- WIrNi4 (F-43m), -1.5% biaxial strain in the (001) plane, other dimensions held: MACE-MPA-0 (machine-learned potential) energy relative to the unstrained cell 13.12 meV/atom, mean in-plane stress, positive in tension -12.16 GPa
- La6C2NSe3 (C2/m): DFT-r2SCAN shear modulus 46.6 GPa, Young's modulus 119 GPa, Poisson ratio 0.28, density 6.33 g/cm³, hydrostatic bulk modulus 88.0 GPa, universal anisotropy index 0.46
- C₅H₅ClN₂ (P2₁/c): DFT-HSE06 theoretical band gap 3.95 eV
- Ba₂CuGa₃ (P6̄m2): r2SCAN+rVV10 shear modulus 18 GPa, Young's modulus 48 GPa
- CrSnVO₆ (P4₂nm): r2SCAN+U bulk modulus 220 GPa
- YAgNiF6 (P-31c): r2SCAN+U bulk modulus 49 GPa
- La₇Hf (Fm3̄m): DFT-r2SCAN sizes of spin moments (with spin-orbit coupling, Hf) 0.40 μB
- Na4In3RhSe8 (R-3m): DSH theoretical band gap 1.92 eV
- RbK₂VF₆ (P2₁/c): DFT-HSE06 sizes of the largest moments within atomic spheres (V) 1.55 μB
- Zr2CS MAX phase (P63/mmc): DFT-r2SCAN bulk modulus 173 GPa; vs expt.: bulk modulus 186 GPa (powder, 295 K, synchrotron XRD in a diamond anvil cell to 46 GPa)
- Ti₄IrCu₃ (P4mm): DFT-PBEsol lowest optical phonon at the zone centre (negative if imaginary) 50.75 cm⁻¹
- Ga₂TeSe₂ (I4₁md), (110) facet, same orientation, cut at a different position: r2SCAN+rVV10 surface energy 0.58 J/m2
- Fe₂CrO₅ (Cmcm): r2SCAN+U mean electron effective mass 15.00 m_e
- α-BaHf(PO₄)₂, (101) facet, top layer O, then O and 2 O: DFT-r2SCAN surface energy 0.69 J/m2
- CoPd₅P (P4/mmm): DFT-r2SCAN unscreened plasma energy of free electrons 4.55 eV, least unscreened plasma energy over polarisations 4.42 eV, plasmonic quality −ε1/ε2 at 633 nm 0.12, sunlight absorbed by an opaque piece 39 %, daylight through a 10 nm film 19 %, width of hyperbolic range 0.00 eV
- Cu₂SiS₃ (Cmc2₁), -3% equibiaxial strain in (001), other strain components zero: DFT-HSE06 theoretical smallest direct gap 2.611 eV, energy relative to the unstrained cell 19.70 meV/atom, mean in-plane stress, positive in tension -6.312 GPa; vs expt.: unstrained Cu2SiS3 (Cc): band gap 2.56 eV (powder)
- double perovskite Ca₂TiSiO₆: DFT-r2SCAN mean electron effective mass 1.40 m_e
- Sr₆Mg₇H₂₆ (C2/m), conduction electrons: HSE06 + SOC Seebeck coefficient at 600 K (doping 1e+18 per cm³) -629 μV/K, Seebeck coefficient at 600 K (doping 1e+19 per cm³) -431 μV/K, Seebeck coefficient at 600 K (doping 1e+20 per cm³) -234 μV/K, Seebeck coefficient at 600 K (doping 1e+21 per cm³) -52 μV/K
- calcium nitride bromide (Ca₂NBr) (R3̄m): DFT-r2SCAN volume 20.4 Å³/atom
- CaIn₃ (Pm3̄m), (111) facet: r2SCAN+rVV10 surface energy 0.75 J/m2
- CsCuThSe3 (Cmcm): DFT-HSE06 theoretical band gap 2.54 eV
- Ni₆Ge₂B (P6̄2m), (202̄1) facet, spin-unpolarized: DFT-r2SCAN surface energy 1.86 J/m2
- V2Sn (I4/mmm): r2SCAN-L density of states within about 0.2 eV of the Fermi level 0.682 states/eV per atom, mean Fermi velocity 3.149 10⁵ m/s
- TbPdGa (Pnma): DFT-r2SCAN bulk modulus 103 GPa